Calculated properties

formula  space group  system  method  result  measured
γ-vanadium dihydride  -  -  r2SCAN  resistivity at 300 K 14 μΩ cm  -
Cs2LiMoCl6  R-3, #148  -  r2SCAN+U+rVV10  largest atomic moment 2.07 μB; magnetisation 0.00 T  -
Rb2AuBi  Cmcm, #63  -  r2SCAN+rVV10  net moment 0.0 μB per atom  -
K2CaY2Se5  R3m  -  r2SCAN+rVV10  energy of formation -2.1 eV per atom  -
NiTiN2  R-3m, #166  -  r2SCAN  volume 9 Å³ per atom  -
C  Fd-3m  +1.6% uniaxial strain along [001], other dimensions held  PBE  lowest optical phonon at the zone centre (negative if imaginary) 1273 cm⁻¹  -
Li4VO4F  P-1, #2  -  r2SCAN  energy of formation -2.7 eV per atom  -
Cr2IrB2  Cmmm, #65  no spin  r2SCAN  energy of formation -0.3 eV per atom  -
RbMnCl3  P63/mmc  -  r2SCAN+U  energy of formation -1.9 eV per atom  RbMnCl3 (hexagonal, hexagonal BaTiO3 type, P63/mmc): formation enthalpy -224.7 kcal/mol (298 K, solution calorimetry)
Pt3Ga7  Im-3m  -  PBE  calculated band gap 0.0 eV  -
calcium cyanamide  R-3m, #166  at 6 GPa  PBE  hole mass (harmonic mean over directions) 0.805 m_e  -
gallium phosphate  I-4, #82  -  PBEsol  volume 14 Å³ per atom  GaPO4 (P3121): volume 12.74 Å³/atom (293 K, diffraction)
YScTaNbO8  P2  -  PBEsol  static permittivity 28  -
zinc-blende aluminum arsenide  -  at 1 GPa  HSE06  calculated band gap 2.1 eV  AlAs (zincblende, F-43m) at ambient pressure: band gap 2.15 eV (300 K, indirect)
InAlN2  P3m1  -2.4% biaxial strain in the (10-10) plane  PBEsol  shear modulus (Hill average) 72.84 GPa; Young's modulus (Hill average) 192.9 GPa; energy relative to the unstrained cell 14.98 meV/atom; mean in-plane stress, positive in tension -7.790 GPa; Poisson's ratio (Hill average) 0.324  -
Li7BaZn  Pmm2, #25  -  PBEsol  density 1.97 g/cm³; states at Fermi level 0.58 per eV per atom  -